First-principles data

r2SCAN meta-GGA gives MgInGaO4 (R3m, #160) a strongest Raman line of 598 cm-1, a strongest Raman line percent of area of 39, a strongest Raman line efficiency of 37 ×10⁻⁹ per cm per sr, a total Raman efficiency of 96 ×10⁻⁹ per cm per sr and a mean electronic permittivity of 3.67.
r2SCAN meta-GGA predicts that Co2FeAl (Fm-3m, #225) has a strongest Raman line of 260 cm-1.
r2SCAN+rVV10 and r2SCAN predicts that Zn2SnSe4 (I-42m, #121) has a strongest Raman line of 199 cm-1, a strongest Raman line percent of area of 41, a strongest Raman line efficiency of 5700 ×10⁻⁹ per cm per sr, a total Raman efficiency of 14000 ×10⁻⁹ per cm per sr and a mean electronic permittivity of 7.13.
r2SCAN+rVV10 and r2SCAN predicts that C2H6KN4O4P (Fdd2, #43) has a strongest Raman line of 3343 cm-1, a strongest Raman line percent of area of 17, a strongest Raman line efficiency of 72 ×10⁻⁹ per cm per sr, a total Raman efficiency of 420 ×10⁻⁹ per cm per sr and a mean electronic permittivity of 2.55.
r2SCAN meta-GGA gives Ba2Cu2O5 (Pna21, #33) a strongest Raman line of 638 cm-1, a strongest Raman line percent of area of 37, a strongest Raman line efficiency of 2600 ×10⁻⁹ per cm per sr, a total Raman efficiency of 6900 ×10⁻⁹ per cm per sr and a mean electronic permittivity of 5.14.
r2SCAN meta-GGA predicts that Cu2AlBSe4 (I-4, #82) has a strongest Raman line of 200 cm-1, a strongest Raman line percent of area of 41, a strongest Raman line efficiency of 1300 ×10⁻⁹ per cm per sr, a total Raman efficiency of 3300 ×10⁻⁹ per cm per sr and a mean electronic permittivity of 7.82.
r2SCAN meta-GGA predicts that Sr2HfO4 (P42/ncm, #138) has a strongest Raman line of 591 cm-1, a strongest Raman line percent of area of 16, a strongest Raman line efficiency of 28 ×10⁻⁹ per cm per sr, a total Raman efficiency of 180 ×10⁻⁹ per cm per sr and a mean electronic permittivity of 3.76.
r2SCAN+rVV10 and r2SCAN gives MgSnAsP (Cc, #9) a strongest Raman line of 201 cm-1, a strongest Raman line percent of area of 23, a strongest Raman line efficiency of 1800 ×10⁻⁹ per cm per sr, a total Raman efficiency of 7900 ×10⁻⁹ per cm per sr and a mean electronic permittivity of 8.82.
r2SCAN+rVV10 and r2SCAN predicts that CaSb2F8 (C2/m, #12) has a strongest Raman line of 477 cm-1, a strongest Raman line percent of area of 24, a strongest Raman line efficiency of 69 ×10⁻⁹ per cm per sr, a total Raman efficiency of 290 ×10⁻⁹ per cm per sr and a mean electronic permittivity of 2.58.
r2SCAN meta-GGA gives niobium(II) sulfide (P-6m2, #187) a strongest Raman line of 355 cm-1.
r2SCAN+rVV10 and r2SCAN gives PbCl2-type barium bromochloride (Pnma, #62) a strongest Raman line of 135 cm-1, a strongest Raman line percent of area of 22, a strongest Raman line efficiency of 41 ×10⁻⁹ per cm per sr, a total Raman efficiency of 180 ×10⁻⁹ per cm per sr and a mean electronic permittivity of 3.19.
r2SCAN meta-GGA gives ZnIn2GeN4 (I-42m, #121) a strongest Raman line of 522 cm-1, a strongest Raman line percent of area of 71, a strongest Raman line efficiency of 1800 ×10⁻⁹ per cm per sr, a total Raman efficiency of 2500 ×10⁻⁹ per cm per sr and a mean electronic permittivity of 7.02.
r2SCAN+rVV10 and r2SCAN predicts that Ba2LaInS5 (Cmc21, #36) has a strongest Raman line of 334 cm-1, a strongest Raman line percent of area of 21, a strongest Raman line efficiency of 450 ×10⁻⁹ per cm per sr, a total Raman efficiency of 2100 ×10⁻⁹ per cm per sr and a mean electronic permittivity of 5.44.
r2SCAN+rVV10 and r2SCAN predicts that ZnPo (F-43m) has a strongest Raman line of 161 cm-1.
r2SCAN+rVV10 and r2SCAN predicts that ZnIn2Se4 (P-42m) has a strongest Raman line of 147 cm-1, a strongest Raman line percent of area of 34, a strongest Raman line efficiency of 3000 ×10⁻⁹ per cm per sr, a total Raman efficiency of 8800 ×10⁻⁹ per cm per sr and a mean electronic permittivity of 6.90. As measured, ZnIn2Se4 (I-4) has an electronic permittivity of 6.84 (film, nanostructure, transmittance and reflectance).
r2SCAN meta-GGA gives SrZn2As2 (P-3m1, #164) a strongest Raman line of 123 cm-1, a strongest Raman line percent of area of 60, a strongest Raman line efficiency of 1400 ×10⁻⁹ per cm per sr, a total Raman efficiency of 2400 ×10⁻⁹ per cm per sr and a mean electronic permittivity of 10.77.
r2SCAN+rVV10 and r2SCAN gives CuAuAl2Te4 (I-4) a strongest Raman line of 136 cm-1, a strongest Raman line percent of area of 48, a strongest Raman line efficiency of 3600 ×10⁻⁹ per cm per sr, a total Raman efficiency of 7500 ×10⁻⁹ per cm per sr and a mean electronic permittivity of 9.37.
r2SCAN meta-GGA predicts that PtSi3P2 (P1) has a strongest Raman line of 330 cm-1, a strongest Raman line percent of area of 22, a strongest Raman line efficiency of 6200 ×10⁻⁹ per cm per sr, a total Raman efficiency of 28000 ×10⁻⁹ per cm per sr and a mean electronic permittivity of 16.34.
r2SCAN+rVV10 and r2SCAN predicts that SeS2 (C2) has a strongest Raman line of 367 cm-1, a strongest Raman line percent of area of 41, a strongest Raman line efficiency of 4500 ×10⁻⁹ per cm per sr, a total Raman efficiency of 11000 ×10⁻⁹ per cm per sr and a mean electronic permittivity of 6.53.